formula  space group  system  method  result  expt.
Y6CS5  C2/m, no. 12  -  r²SCAN  energy above the hull (EAH) 0.0 meV atom⁻¹; crystal binding energy relative to isolated atoms 5.99 eV/atom; N(E_F) 0.34 per eV per atom; bare electronic specific heat coefficient γ 9.7 mJ/(mol K²); volumetric mass density 4.76 g/cm^3  -
YB2C2  Pbam  spin-orbit: if heavy  r2SCAN with the coupling to phonons  Sommerfeld coefficient γ (r2SCAN, SOC-corrected where applicable) 2.90 mJ/(mol K²)  YB2C2 (P4/mbm): Sommerfeld coefficient = 3.15 mJ/(mol K²) (below 1.6 K, by heat capacity, on a textured polycrystal)
Nb2Mo4Si5  Ibam, no. 72  -  r²SCAN  energy above the hull (EAH) 23 meV atom⁻¹; crystal binding energy relative to isolated atoms 5.84 eV/atom; N(E_F) 0.59 per eV per atom; bare electronic specific heat coefficient γ 15.4 mJ/(mol K²); volumetric mass density 7.35 g/cm^3  -
CoInF5  C2/c  -  r2SCAN+U  heat capacity at constant volume (50 K) 34.3 J/(mol K); heat capacity at constant volume (100 K) 79.8 J/(mol K); heat capacity at constant volume (200 K) 128.8 J/(mol K); heat capacity at constant volume (298 K) 149.1 J/(mol K); heat capacity at constant volume (600 K) 167.3 J/(mol K); heat capacity at constant volume (1000 K) 172.2 J/(mol K)  -